Measured properties

As measured, NiS (hexagonal NiAs type (alpha), P63/mmc, Z = 2, 293 K, diffraction) is found to have a unit cell volume of 54.83 Å³.
As measured, PuO2 (Fm-3m, Z = 4, diffraction) is found to have a unit cell volume of 157.1 Å³.
Si5H8Cl4 (I-4, Z = 2, 150 K, diffraction) was studied experimentally, and its unit cell volume equals 593.1 Å³.
Mn2CoGe (F-43m, 16 atoms per cell, polycrystal, powder XRD) was studied experimentally, and its unit cell volume equals 195.1 Å³.
As measured, BiAsO4 (H0_4 type, I41/a, 24 atoms per cell) is found to have a unit cell volume of 303.4 Å³.
As measured, Ti5P3 (Mn5Si3 type, P63/mcm, Z = 2, P-rich) is found to have a unit cell volume of 230.7 Å³.
As measured, ZrTiAs (La2Sb type, I4/mmm, 12 atoms per cell) is found to have a unit cell volume of 212.9 Å³.
Cu (Fm-3m, 4 atoms per cell, diffraction) was studied experimentally, and its unit cell volume equals 46.32 Å³.